DFT results

We ran r2SCAN+rVV10 on hcp Cd in #194 and found that its longitudinal sound speed is 3.21 km s⁻¹, its transverse sound velocity is 1.74 km s⁻¹ and its Debye temperature (ΘD) is 200 K. Experimentally, Cd (P63/mmc) has a longitudinal speed of sound of 2.78 km/s (plate (bulk) velocity), a transverse speed of sound of 1.5 km/s (293 K, isotropic solid) and a Debye temperature of 164 K (calorimetric, from heat capacity at moderate temperatures).
We ran BEEF-vdW on MgO in Fm-3m and found that its longitudinal sound speed is 9.43 km s⁻¹, its transverse sound velocity is 5.86 km s⁻¹ and its Debye temperature (ΘD) is 895 K. Experiment gives MgO (Fm-3m) a longitudinal speed of sound of 9.71 km/s (rock salt, polycrystal), a transverse speed of sound of 6.05 km/s (298 K) and a Debye temperature of 946 K (periclase, single crystal).
When amorphous B69Ca21Si10 oxide is calculated with r2SCAN+rVV10 (remark: a learned potential made the glass), the longitudinal speed of sound is 5.31 km s⁻¹ and the transverse sound velocity is 2.92 km s⁻¹.
We ran r2SCAN+rVV10 on amorphous Si50La33B17 oxide (remark: a learned potential made the glass) and found that its longitudinal speed of sound is 4.73 km s⁻¹ and its transverse sound velocity is 2.53 km s⁻¹.
We ran vdW-DF-cx on cubic intermetallic LaIn3 in #221 and found that its longitudinal sound speed is 3.60 km s⁻¹, its transverse sound velocity is 2.02 km s⁻¹ and its Debye temperature (ΘD) is 225 K. In the lab, LaIn3 (Pm-3m) shows a Debye temperature of 194 K (calorimetric, specific heat at 1.5-4.2 K).
We ran vdW-DF-cx on Pd in Fm-3m and found that its longitudinal sound speed is 4.69 km s⁻¹, its transverse sound velocity is 2.08 km s⁻¹ and its Debye temperature (ΘD) is 282 K. In experiments on it, the longitudinal speed of sound is 4540 m/s, or 4.54 km/s (fcc, 293 K), the transverse speed of sound is 1900 m/s (fcc) and the Debye temperature is 275 K.
We ran PBEsol on hcp Co in #194 and found that its longitudinal sound speed is 6.59 km s⁻¹, its transverse sound velocity is 3.60 km s⁻¹ and its Debye temperature (ΘD) is 546 K. Measurements on it find a longitudinal speed of sound of 5730 m/s (hcp, 293 K), a transverse speed of sound of 3037 m/s, or 3.037 km/s (hcp, polycrystal) and a Debye temperature of 385 K (moderate-temperature value).
When V2AlC MAX phase is calculated with optB86b-vdW, the longitudinal sound speed is 8.52 km s⁻¹, the transverse sound velocity is 5.23 km s⁻¹ and the Debye temperature (ΘD) is 753 K. When it is measured, the longitudinal speed of sound is 7.989 km/s (polycrystal, ultrasonic speeds of sound), the transverse speed of sound is 4.913 km/s (polycrystal, ultrasonic speeds of sound) and the Debye temperature is 696 K (211 MAX phase, from elastic constants).
We ran r2SCAN+rVV10 on amorphous silicon aluminum zirconium boron oxide (Si0.42Al0.23Zr0.23B0.12O1.825) (remark: a learned potential made the glass) and found that its longitudinal speed of sound is 5.59 km s⁻¹ and its transverse sound velocity is 3.21 km s⁻¹.